DFT results

With PBE+D3, we obtain for a sheet of Bi3Se4 in R-3m (2 layers) a cleavage energy Ecl of 0.4 J m-2.
With r2SCAN, we obtain for BN in P63/mmc (remark: doubtful) a directionally averaged hole effective mass (harmonic mean) of 1.245 m_e.
With r2SCAN, we obtain for CdGa2S4 in P-42c a volume per atom of 23 Å³ per atom. Experimentally, CdGa2S4 (I-4) has a volume of 22.37 Å³/atom (diffraction).
With r²SCAN+rVV10, we obtain for YCuOSe in P4/nmm a static dielectric constant ε0 of 18.
With r2SCAN, we obtain for NaSbO2 in C2/c a magnetic moment of 0.0 Bohr magnetons per atom.
Calculations on PtCuAl3 in P3m1 with EAM (force field) yield a lowest optical phonon frequency at Γ (imaginary shown as negative) of 61.97 cm⁻¹.
Calculations on MnBr2 in P-3m1 with r²SCAN+rVV10 yield a bipolar energy splitting of 0.47 eV.
Calculations on Zr5O8Se2 in I-4m2 with HSE06 yield a calculated E_gap of 2.3 eV.
Calculations on Ta2SiCS4 in P-3m1 with r²SCAN+rVV10 yield a magnetic moment of 0.0 Bohr magnetons per atom.
With HSE06, we obtain for LiOH in P4/nmm a calculated E_gap of 6.0 eV.
With PBEsol, we obtain for In in I4/mmm ([100] axis strained uniaxially by +2%) a density ρ of 7.442 g/cm³, a nearest-neighbor distance averaged over all atoms of 3.273 Å and an avg. transverse strain εT of -0.937 %. Measurements on unstrained In (distorted ccp, I4/mmm) find a density of 7.31 g/cm³.
With PBE, we obtain for Cs2BaTe2 in Cmc2_1 a density ρ of 3.81 g/cm³, a ΔE vs. competing phases of 77 meV atom⁻¹ and a cohesive energy of 2.90 eV per atom.
Calculations on LiBiS2 in I4_1/amd with HSE06+D3 yield a calculated E_gap of 1.0 eV.
Calculations on Li5Cr8Mo3O19 in P1 with r²SCAN+U yield a density ρ of 4.97 g/cm³ and a ΔE vs. competing phases of 63 meV atom⁻¹.
Calculations on Ba2Bi in I4/mmm with r²SCAN+rVV10 yield a density ρ of 6.04 g/cm³, a ΔE vs. competing phases of 20 meV atom⁻¹, a cohesive energy of 3.34 eV per atom and a total DOS at the Fermi energy of 0.41 per eV per atom.
With PBEsol, we obtain for RbLaZr2O6 in Amm2 a directionally averaged hole effective mass (harmonic mean) of 1.394 m_e.